First-principles data

| formula | space group | functional | θD [K] | observed |
|---|---|---|---|---|
| face-centered cubic iridium | - | HSE06 | 464 | Debye temperature = 420 K (calorimetric, fit of specific heat) |
| antifluorite magnesium germanide | - | r2SCAN0 | 481 | Debye temperature = 492 K (from elastic constants measured by sound velocities at 80-300 K) |
| tetragonal BaMn₂P₂ | I4/mmm | HSEsol | 327 | Debye temperature = 348 K (ThCr2Si2-type tetragonal, single crystal, calorimetric, low-temperature heat capacity) |